Q: What does r2SCAN+rVV10 give for monoclinic Sr₃Si₂P₄ (space group C2/c, no. 15) (T = 600 K)?
A: The median mean free path (MFP) of heat-conducting phonons is 26 nm, the median heat-carrier speed is 2.8 km/s and the median phonon lifetime (heat-carrying modes) is 8.1 ps.

Q: What does rMS-RPBEl give for orthorhombic Ni₂Te (space group Cmcm, no. 63) (biaxially strained by +1.5% in the (010) plane)?
A: The density of states N(E) averaged over approximately E_F ± 0.2 eV is 1.084 states/eV per atom.

Q: What does DFT-r2SCAN give for monoclinic Na₅AuO₄ (space group C2/m, no. 12) (T = 600 K)?
A: The grain-interior phonon thermal conductivity parallel to a at 100 nm grain size is 2.9 W/(m·K), the lattice thermal conductivity along the b axis within a single 100 nm grain is 2.4 W/(m·K) and the κ_L ∥ c (within one 100 nm grain) is 3.0 W/(m·K).

Q: What does DFT-r2SCAN give for CuAl2-type dimolybdenum boride?
A: The volume is 12 Å3/atom.
In experiments on it, the volume is 12.15 Å³/atom (diffraction).

Task: estimate the MACE-MPA-0 (machine-learned potential) result for tetragonal V₂Al₅Fe (space group P4̄m2, no. 115) (remark: not the ground state).
Answer: lowest q = 0 optical phonon frequency ν_opt (minus sign if imaginary) 80.50 cm-1

Q: What does DFT-r2SCAN give for cubic ScHfFeRu (space group F4̄3m, no. 216)?
A: The Sc 3d PDOS at E_F (states/eV/Sc atom) is 0.34, the Hf 5d PDOS at E_F (states/eV/Hf atom) is 0.40, the Fe 3d PDOS at E_F (states/eV/Fe atom) is 0.88 and the Ru 4d PDOS at E_F (states/eV/Ru atom) is 0.32.

Task: estimate the DFT-r2SCAN result for tetragonal Ni₂PtCu₅ (space group I4/mmm, no. 139).
Answer: CIE L* 83, CIE 1976 a* coordinate 1, CIELAB b* (+ yellow, − blue) 4 and C* 4

Task: estimate the PBE0 result for the N_{O}-Al_{Si} associate in hafnon (hafnium orthosilicate) (remark: Al_Si–N_O(+6) has rearranged away from the named sites; Al_Si–N_O(+6) may not be converged; N_O(+5) may not be converged; the host may rearrange around N_O(+5)).
Answer: binding energy of the complex ((Al_{Si}-N_{O})⁺⁶ from Al_{Si}⁺¹ + N_{O}⁺⁵, energy cost of separating the pair) 4.50 eV

Task: estimate the DFT-r2SCAN result for rhombohedral HfCu₄ZnAl₂ (space group R3̄m, no. 166).
Answer: CIE L* 78, CIE 1976 a* coordinate 1, CIELAB b* (+ yellow, − blue) 1 and C* 2

Task: estimate the DFT-r2SCAN result for tetragonal Ti₃FeCo₄ (space group P4/mmm, no. 123).
Answer: shortest Fe–Co distance 2.50 angstrom and shortest Ti–Co distance 2.57 angstrom

Q: What does DFT-r2SCAN give for RbKPb2F6 (space group Amm2)?
A: The principal EFG component V_zz at the Rb site is 7.04 ×10²¹ V/m², the EFG asymmetry (Rb) is 0.69, the unsigned quadrupole coupling constant (QCC) of Rb is 22.7 MHz, the highest-frequency Rb NQR line is 12.2 MHz, the principal EFG component V_zz at the K site is 2.30 ×10²¹ V/m² and the EFG asymmetry (K) is 0.03.

Task: estimate the DFT-r2SCAN result for tetragonal ZrTiCo₂Ir₂Zn₂ (space group P4̄m2, no. 115).
Answer: Zr 4d PDOS at E_F (states/eV/Zr atom) 0.26, Ti 3d PDOS at E_F (states/eV/Ti atom) 0.41, Co 3d PDOS at E_F (states/eV/Co atom) 0.30, Ir 5d PDOS at E_F (states/eV/Ir atom) 0.14 and Zn 3d PDOS at E_F (states/eV/Zn atom) 0.010

Q: What does DFT-r2SCAN give for tetragonal Ti₂Cu₂GeSiSb₂ (space group P4̄m2, no. 115)?
A: The density of states N(E) averaged over approximately E_F ± 0.2 eV is 0.283 states/eV per atom, the G_VRH is 53.35 GPa, the isotropic Young's modulus in the Voigt–Reuss–Hill (VRH) scheme is 137.2 GPa, the single-crystal elastic constant C11 is 184.9 GPa, the single-crystal elastic constant C12 is 89.01 GPa and the single-crystal elastic constant C13 is 78.73 GPa.

Q: What does r2SCAN+U shifted to the HSE06 gap give for monoclinic ZnGaVO₄ (space group C2/m, no. 12)?
A: The RI (long-wavelength limit) is 1.99, the high-frequency dielectric constant ε_∞ is 3.94, the RI at 589 nm is 2.04, the long-wavelength birefringence is 0.110, the birefringence at a wavelength of 589 nm is 0.167 and the reciprocal dispersive power is 15.

Task: estimate the RPA@r2SCAN result for NbNiSi (space group P4/nmm).
Answer: E_f -0.6 eV per atom

Task: estimate the DFT-HSE06 result for trigonal MgHg₂SSe₂ (space group P3m1, no. 156).
Answer: calculated E_g 0.0 eV

Q: What does PBEsol + spin-orbit coupling give for tetragonal SrPtIn₆ (space group P4/mmm, no. 123)?
A: The SC gap is 0.017 meV, the λ_L is 49 nm, the coherence length is 7600 nm, the phonon-enhanced Sommerfeld coefficient is 8.2 mJ/(K² mol of formula units), the density of states at the Fermi level for both spins is 0.31 per eV per atom and the ħΩ_p is 4.7 eV.

Q: What does DFT (LDA) give for tetragonal SrMnGe (space group P4/nmm, no. 129)?
A: The volume is 23 Å3/atom.
In experiments on it, the volume is 24.26 Å³/atom (diffraction).

Q: What does DFT-r2SCAN give for V4MoMn3 (space group P4/mmm)?
A: The electronic DOS at the Fermi energy is 0.40 per eV per atom.

Task: estimate the r2SCAN+rVV10 with HSE06 band edges result for a bilayer with HfS₂ on top of ZrS₂.
Answer: band offset CBM(HfS₂) − CBM(ZrS₂) 0.135 eV

Task: estimate the r2SCAN+U result for orthorhombic lanthanum chromium oxide (space group Pnma, no. 62).
Answer: 11 component of the elastic stiffness tensor in Voigt notation 292 GPa, 12 component of the elastic stiffness tensor in Voigt notation 90.3 GPa, 13 component of the elastic stiffness tensor in Voigt notation 141 GPa, 22 component of the elastic stiffness tensor in Voigt notation 330 GPa, 23 component of the elastic stiffness tensor in Voigt notation 131 GPa and 33 component of the elastic stiffness tensor in Voigt notation 331 GPa

Q: What does DFT-r2SCAN give for orthorhombic Zr₃Mn₆P₅ (space group Pmmn, no. 59)?
A: The saturation magnetisation μ_0M_s is 0.22 T and the spin polarization at the Fermi level is 10 %.

Q: What does r2SCAN with HSE06 band edges give for tetragonal Cu₂MgO₄ (space group I4₁/a, no. 88) (remark: only lower bounds)?
A: The p-type limit of E_F − E_V is 0.55 eV and the E_C − E_F at the n-type dopability limit is -1.11 eV.

Q: What does DFT-r2SCAN give for one-dimensional long-period superstructure PdCu₃ (space group P4/mmm, no. 123)?
A: The free-carrier plasma energy without interband screening is 5.84 eV, the minimum principal-axis bare plasma energy ħω_p,min is 5.63 eV, the localized surface plasmon resonance quality factor −ε_1/ε_2 at 633 nm is 0.66, the solar absorptance α_s (opaque) is 30 %, the T_lum (film thickness 10 nm) is 29 % and the hyperbolic window width is 0.00 eV.